| Crystal | Symmetry | System | Theory | Remark | Result | lab value |
|---|---|---|---|---|---|---|
| plattnerite (lead(IV) oxide) | - | shells: O 2p | PBEsol-1/2 on O 2p | - | Eg (PBEsol-1/2, O 2p corrected) 0.43 eV | optical gap = 1.7 eV (β) |
| orthorhombic LaCrO₃ (100) on a rhombohedral BaTiO₃ (112̄0) substrate | - | - | r2SCAN+rVV10 | - | ideal work of separation 3.14 J m⁻²; minimum distance across the interface d_min 1.99 Å; interfacial dipole shift -0.0342 eV | - |
| Tl₃CrS₃ | P2₁/m | - | r2SCAN+rVV10 | - | incompressibility 34 GPa | - |
| C₁₂H₂₂B₁₂Cl₁₂N₄ | P1̄ | - | r2SCAN+rVV10 shifted to the HSE06 gap | - | principal index of refraction at λ = 589 nm with vibration direction 5° from c 1.70; RI at 589 nm (vibration direction 34° from b) 1.77; refractive index at 589 nm for light polarized at 18° to a 1.78 | - |
| 1L WSe₂ covered by Ti₀.₈Y₀.₂O₁.₉ | - | - | r2SCAN with hybrid band edges | a learned potential made the glass; this method failed its lab check | valence-band offset ΔEv (barrier for holes) 2.912 eV | - |
| MnCo2Sn3 | Cmmm | - | DFT (r2SCAN) | - | EFG tensor eigenvalue Vzz for Mn -4.45 ×10²¹ V/m²; manganese electric field gradient (EFG) asymmetry parameter 0.60; magnitude of the Mn quadrupole coupling constant 35.5 MHz; highest nuclear quadrupole resonance frequency of manganese 10.0 MHz; EFG tensor eigenvalue Vzz for Co 2.74 ×10²¹ V/m²; cobalt electric field gradient (EFG) asymmetry parameter 0.79 | - |
| barium oxychloride (Ba₄OCl₆) | P6₃mc | - | r2SCAN+rVV10 | - | ferroelectric switching barrier (upper bound) 63.9 meV/atom; polar double-well depth (upper bound) 63.9 meV/atom; energy difference ΔE (non-polar reference minus polar structure) 63.9 meV/atom | - |
| HfMnP | Pnma | - | r2SCAN with spin–orbit coupling | - | dimensionless magnetic hardness (κ) 1.08; theoretical maximum energy product 63 kJ/m³; magnetization due to electron spin 0.56 T | saturation moment per atom = 0.6667 μB (orthorhombic TiNiSi-type, 2 K, magnetometry) |
| MoPt₂ (110) surface | Immm | outermost layer MoPt₂, subsurface MoPt₂ | DFT (r2SCAN) | - | average surface stress (fxx + fyy)/2 (positive in tension) 3.6 N/m | - |
| NiRh₂Ir₃ | C2/c | - | DFT (r2SCAN) | - | Ni 3d orbital occupancy per atom 8.7; occupied Ni 3d band center relative to the Fermi level -2.09 eV; Rh 4d orbital occupancy per atom 8.2; occupied Rh 4d band center relative to the Fermi level -3.24 eV; Ir 5d orbital occupancy per atom 7.8; occupied Ir 5d band center relative to the Fermi level -3.79 eV | - |
| K₂NiBr₅ | P4/mmm | - | r2SCAN+U+rVV10 | - | largest spin magnetic moment in an atom-centered sphere 1.40 μ_B | - |
| ilmenite magnesium metatitanate | - | -1.5% axial strain in the [0001] direction | DFT (r2SCAN) | - | lowest optical phonon frequency at Γ (imaginary shown as negative) 232.8 cm-1; average lattice thermal conductivity at room temperature 13.50 W/(m·K); in-plane (⊥ c) lattice thermal conductivity at room temperature 13.85 W/(m·K); κL,c(300 K) 12.80 W/(m·K); Tr(κL)/3 at room temperature with zero isotopic mass variance 13.65 W/(m·K) | unstrained MgTiO3 (R-3): thermal conductivity = 6.7 W/(m K) (ceramic, 298 K, 1.7% porosity), thermal conductivity = 7.53 W/(m K) (commercial dielectric ceramic grade) |